compound & space group & system & method & volume [Å³/atom] & experimental value \\
\hline
Pd3AuSn2Sb6 & R-3 & - & PET-OMAD-S (machine-learned potential) & 23.1 & - \\
W7Ge3 & P4/nmm & - & r²SCAN & 15.4 & - \\
Hf2Mo3Al4 & Fmmm & - & r²SCAN & 17.3 & - \\
Sr2Fe2O5 & Fmmm & - & r²SCAN & 13.6 & Sr2Fe2O5 (Ima2): volume 13.57 Å³/atom (diffraction) \\
RaLa2PdO5 & P4/mbm & - & r²SCAN & 15.9 & - \\
Cs2W6Br3Cl11 & P31c & - & r²SCAN & 29.7 & - \\
Mn5Ru & P-62m & - & PET-OMat-S (machine-learned potential) & 11.2 & - \\
Hf2GaC & R3m & - & HSE & 16.4 & - \\
In2Al2PAs3 & Cmmm & at 4 GPa & r²SCAN & 19.4 & - \\
double perovskite LiSr2ReO6 & Fm-3m & - & r²SCAN & 12.1 & - \\
Zr6CoAs2 & P-62m & - & GGA-PBEsol & 18.7 & - \\
La8Zn2Al & C2/m & - & r²SCAN & 31.6 & - \\